pyrochlore Lu2Mn2O7 by r2SCAN+U (remark: without LO-TO splitting) → ω_max(Γ) 728 1/cm [expt.: highest zone-centre phonon 598 cm⁻¹ (powder, Raman)]
(1 0 0) Ti2Cu3Al surface (space group Cmmm, no. 65), film 4.1 angstroms in thickness by BEEF-vdW → magnetic moment 0.42 μB per atom
K4VBr6 (space group R-3c, no. 167) by r2SCAN+U+rVV10 → mean local plus induced spin moment per V atom 3 μB
Mo8P5/GaAs (001) stack by r2SCAN with HSE06 band edges (remark: this method failed its lab check) → Schottky barrier Φ_n 0.81 eV, Schottky barrier Φ_p 0.41 eV
P4/nmm PaAs2(001) on P4/nmm LaOCl(001) by r2SCAN+rVV10 with HSE06 band edges (remark: this method failed a lab check: a barrier's change between two metals on one substrate) → Schottky barrier Φ_n 2.09 eV, Schottky barrier Φ_p 3.52 eV
olivine-type CaYGaO4 by r²SCAN → Froehlich coupling parameter of the electron polaron 1.90, electron polaron stabilization energy 135 meV, polaron-renormalized electron effective mass 0.65 m₀, average LO phonon energy 69 meV
BiP3O9 (space group P21/c, no. 14), holes by HSE06 with spin–orbit coupling → absolute Seebeck coefficient S(T = 300 K) at doping level N = 1e+18 cm⁻³ 583 μV/K, absolute Seebeck coefficient S(T = 300 K) at doping level N = 1e+19 cm⁻³ 386 μV/K, absolute Seebeck coefficient S(T = 300 K) at doping level N = 1e+20 cm⁻³ 196 μV/K, absolute Seebeck coefficient S(T = 300 K) at doping level N = 1e+21 cm⁻³ 52 μV/K
Ba2Pd2Al3 (space group C2/m, no. 12) by r²SCAN → optical reflectivity R at 450 nm 44 %, optical reflectivity R at 550 nm 49 %, optical reflectivity R at 633 nm 53 %, optical reflectivity R at 650 nm 54 %
BaSr2Y6O12 (space group P-6, no. 174) by r²SCAN → rms vibrational amplitude of oxygen in the c direction at 298 K 0.075 angstrom, root-mean-square displacement of oxygen perpendicular to the c axis at 298 K 0.093 angstrom
RhGa2 (space group Fm-3m, no. 225), at the lattice parameters of RhSn2 by r²SCAN → mean nearest-neighbour (NN) spacing 2.750 angstrom, ⟨d⟩ from the Ga site to its 4 NNs 2.750 angstrom
Si3Al5 (space group Cmmm, no. 65), at the lattice parameters of Ga3Al5 by r²SCAN (remark: doubtful: the k-mesh, or the interpolation on it, may be too coarse) → mean nearest-neighbour (NN) spacing 2.778 angstrom
CsSnIBr2 perovskite (space group P4/mmm, no. 123) by r2SCAN+rVV10 → E_form -1.24 eV atom⁻¹
Be4B/3C-SiC (001) stack by r²SCAN → specific interfacial energy 2.15 J/m2
La6CrO12 (space group R-3, no. 148) by r2SCAN shifted to the HSE06 gap → calculated onset–gap separation (E_onset − E_gap) 0.05 eV, direct absorption onset at α = 10 μm⁻¹ 2.22 eV, linear absorption coefficient (direct transitions, 589 nm) 0.92 per μm, ideal solar cell efficiency for a 0.5 μm thick absorber with direct absorption only 20.2 %
CdInPS (space group R3m), S vacancy, in the growth that favours it most by r2SCAN+rVV10 with HSE06 band edges → E_form at the VBM (q = +2) 0.30 eV, E_form at the VBM (q = 0) 1.41 eV, E_form at the VBM (q = -1) 3.21 eV, E_form at the VBM (q = -2) 5.03 eV
Zr3GaC (space group Cmcm) by MACE-MPA-0 (machine-learned potential) → E_form -0.72 eV atom⁻¹